{"compound": "Tl(0001) on Sc2Si2O7(110) (thortveitite structure)", "method": "r2SCAN+rVV10", "spacing [Å]": 2.70}
{"compound": "ordered BaTe0.5Se0.5(10-11) surface", "space_group": "R-3m", "system": "a half-occupied layer of Te termination above Ba, from the bulk band edges", "method": "DFT-HSE06", "surface ionization energy [eV]": 5.31}
{"compound": "Hf2C", "space_group": "R-3m", "method": "DFT-r2SCAN", "density [g/cm³]": 12.50, "cohesive energy [eV/atom]": 7.52, "states at Fermi level [per eV per atom]": 0.651}
{"compound": "ZnSnP2", "space_group": "P-4m2", "system": "at 300 kelvin", "method": "DFT-r2SCAN", "lattice thermal conductivity [W/(m K)]": 48, "isotopically pure lattice thermal conductivity [W/(m K)]": 57, "lattice thermal conductivity in 100 nm grains [W/(m K)]": 14, "lattice thermal diffusivity [mm²/s]": 29, "isochoric heat capacity [MJ/(m³ K)]": 1.64, "heat capacity weighted anharmonic linewidth percent of frequency": 0.36, "experimental value": "ZnSnP2 (I-42d): thermal conductivity 4.2 W/(m K) (polycrystal, 300 K, flash thermal diffusivity)"}
{"compound": "Bi2P4O13", "space_group": "C2/c", "system": "tin incorporated on the bismuth sublattice (SnBi), Δμ at the growth limit of lowest defect ΔH_f", "method": "r2SCAN with HSE06 band edges", "remark": "further charges may be stable", "formation energy with Fermi level in mid gap [eV]": 1.09}
{"compound": "amorphous Ta2O5", "system": "Se on Ta's site, mean over sites", "method": "DFT-HSE06", "remark": "this method missed its lab check; a learned potential made the glass; only 1 of 6 sites gave a value", "vertical level above valence band (charge +1 to 0) [eV]": 4.43, "vertical level below conduction band (charge +1 to 0) [eV]": 0.36}
{"compound": "wolframite-type GaTaO4", "system": "vacant oxygen site (VO), Wyckoff position 4g (0.23, 0.11, 0.92)", "method": "r2SCAN with HSE06 band edges", "zero phonon line (hole capture at charge 0) [eV]": 3.49, "relaxation energy (hole capture at charge 0) [eV]": 1.68, "mean phonon energy (hole capture at charge 0) [meV]": 42, "lower bound on the Huang Rhys factor (hole capture at charge 0)": 39.6, "classical barrier to nonradiative capture (hole capture at charge 0) [eV]": 0.49, "emission peak if radiative (hole capture at charge 0) [eV]": 1.82}
{"compound": "Cs2TlTaO4", "space_group": "Imm2", "method": "r2SCAN + SOC", "valence spin splitting [meV]": 27, "conduction spin splitting [meV]": 24}